DFT results

| compound | symmetry | system | theory | remark | result | observed |
|---|---|---|---|---|---|---|
| Al1 Ca3 O1 | Pm3̄m | - | PBEsol | - | bulk modulus 55 GPa | - |
| Ir2 N1 W3 | P4₁32 | - | r2SCAN | - | field gradient Vzz (W) -7.39 ×10²¹ V/m²; field gradient's asymmetry (W) 0.90; field gradient Vzz (N) 1.46 ×10²¹ V/m²; field gradient's asymmetry (N) 0.00; quadrupole coupling size (N) 0.721 MHz; highest NQR line (N) 0.541 MHz | - |
| Sr3PbO4 | Amm2 | +3% biaxial strain in the (100) plane | r2SCAN+rVV10+SOC | - | volume 17.9 Å³ per atom | - |
| Bi8 Se1 | P3̄m1 | - | r2SCAN+rVV10, for the best-conducting or the mean polarisation | - | energy of the lowest plasmon for the best-conducting or the mean polarisation 5.38 eV | - |
| AgZnInTe3 | Cm | holes | HSE06 + spin-orbit coupling | - | Seebeck coefficient at 300 K (doping 1e+18 per cm³) 385 μV/K; Seebeck coefficient at 300 K (doping 1e+19 per cm³) 207 μV/K; Seebeck coefficient at 300 K (doping 1e+20 per cm³) 95 μV/K; Seebeck coefficient at 300 K (doping 1e+21 per cm³) 26 μV/K | - |
| In2 O5 Sn1 | Cmcm | Pb dopant on an In site, 1 in 8 | SOGGA11 | doubtful: it includes the strain energy of another functional's geometry | substitution energy 2.10 eV | - |
| ilmenite-type CuVO₃ | R3̄ | - | r2SCAN, without spin-orbit coupling, over all directions | - | mean electron mass 2.55 electron masses | - |
| C₇H₃AgN₂O₂S | P2₁/c | - | r2SCAN+rVV10 | - | mean Bader charge (Ag) 0.68 e; mean Bader charge (C) 0.27 e; mean Bader charge (O) -1.24 e; mean Bader charge (N) -0.57 e; mean Bader charge (H) 0.11 e; mean Bader charge (S) 0.72 e | - |
| Cr3 O12 Tl2 | Pbcn | - | r2SCAN | - | electron mass (along c) 1.8 m_e; electron mass (along b) 1.9 m_e; electron mass (along a) 49 m_e | - |
| ordered Hf₀.₅Ti₀.₅P | P6̄m2 | - | r2SCAN | - | mean Bader basin volume (Hf) 13.0 Å³; mean Bader basin volume (Ti) 9.8 Å³; mean Bader basin volume (P) 22.1 Å³ | - |
| Ti3Pt4Si4 | Immm | - | r2SCAN | - | resistivity times mean free path along worst axis 36.8 ×10⁻¹⁶ Ω m² | - |
| (112̄0)-oriented In1 Ni1 O3 surface | R3c | 10.4 Å film | PBEsol | - | largest spin moment on one atom 0.852 μB | - |
| Hg1 O7 S2 | P2₁/c | - | r2SCAN | - | isochoric specific heat at 298 K 0.432 J/(g K) | - |
| Sr4Ir | Fdd2 | - | r2SCAN | - | bulk modulus 17 GPa | - |
| Ba4 Nb2 O12 Te1 | R3m | - | HSE06 | - | electronic permittivity 4.13; refractive index 2.03; birefringence 0.111; reflectance below the gap 0.116; electronic polarisability 33.5 Å³ per formula unit | - |
| Ni3Zn | Cmmm | - | r2SCAN | - | plasma frequency 5.82 eV; rms Fermi velocity 4.34 ×10⁵ m/s; resistivity times mean free path 7.05 ×10⁻¹⁶ Ω m²; lowest plasma frequency 5.12 eV; highest plasma frequency 6.36 eV; resistivity times mean free path along best axis 5.37 ×10⁻¹⁶ Ω m² | - |
| MnP-type RuAs | - | - | r2SCAN | - | elastic constant (C44) 98.9 GPa; elastic constant (C55) 78.2 GPa; elastic constant (C66) 96.8 GPa | - |
| Te4 Y3 | Pbam | - | r2SCAN+rVV10 | - | nearest neighbours (Y–Te) 3.05 Å | - |
| Nb2Mo4Si5 | Ibam | - | r2SCAN | - | interband ε2 (3 eV) 18; interband ε2 (5 eV) 12 | - |
| Ba1 Pd2 Zn9 | I4₁/amd | - | r2SCAN | - | bulk modulus 82 GPa | - |
| B1 Cd1 F10 Ta1 | P2₁/c | - | HSE06 | - | calculated least direct gap 8.32 eV; calculated band gap with spin-orbit coupling 8.24 eV; calculated least direct gap with spin-orbit coupling 8.24 eV | - |
| CuGe2SiAs4 | Fmm2 | - | r2SCAN | - | quadrupole coupling size (Ge) 10.6 MHz; highest NQR line (Ge) 1.76 MHz; field gradient Vzz (Si) -0.85 ×10²¹ V/m²; field gradient's asymmetry (Si) 0.03 | - |
| Pd1 Pu1 | Pnma | - | r2SCAN | - | volume 23.4 Å³ per atom | volume = 23.62 Å³/atom (diffraction) |
| LiZrTiTaC2S2 | R3m | - | r2SCAN | - | energy of formation -1.28 eV per atom | - |
| monolayer HfS₂ in contact with Ga(010) | - | - | r2SCAN+rVV10 | - | unrelaxed work of separation 0.540 J/m²; spacing 2.43 Å; work function of the contact 4.814 eV; change of vacuum level on adding the sheet 0.245 eV | - |
| zinc-blende Ge₀.₅Si₀.₅ | - | interstitial Ge, in the growth that favours it most | r2SCAN with HSE06 band edges | - | formation energy with Fermi level at valence band top (charge +2) 3.01 eV; formation energy with Fermi level at valence band top (charge +1) 3.56 eV; formation energy with Fermi level at valence band top (charge 0) 3.83 eV; formation energy with Fermi level at valence band top (charge -1) 5.20 eV; formation energy with Fermi level at valence band top (charge -2) 6.63 eV | - |
| Pd5In2Bi | I4/mmm | - | r2SCAN | - | states at the Fermi level per eV per atom of its element (Pd 4d) 0.27; states at the Fermi level per eV per atom of its element (In 5s) 0.082; states at the Fermi level per eV per atom of its element (In 5p) 0.27; states at the Fermi level per eV per atom of its element (Bi 6s) 0.061; states at the Fermi level per eV per atom of its element (Bi 6p) 0.52 | - |
| Ba2PdCuZn6 | Fm-3m | - | r2SCAN | - | interband ε2 (3 eV) 10; interband ε2 (5 eV) 5.0 | - |
| S2 Se4 Sn1 Ti2 | C2 | - | rVV10 | - | density of states within about 0.2 eV of the Fermi level 0.338 states/eV per atom | - |
| Heusler Ni₂MnSi | - | - | r2SCAN | - | absorption of a small sphere in water (400 to 700 nm) 17 μm²/μm³; absorption of a small sphere in water (700 to 1350 nm) 11 μm²/μm³ | - |
| Mg3Ta2O8 | Cmce | at 600 K | r2SCAN | - | lattice thermal conductivity within one 100 nm grain (a) 3.4 W/(m K); lattice thermal conductivity within one 100 nm grain (b) 2.6 W/(m K); lattice thermal conductivity within one 100 nm grain (c) 3.2 W/(m K) | - |
| Co4 Ge3 La2 P1 | P4mm | - | r2SCAN | - | bulk modulus 110 GPa | - |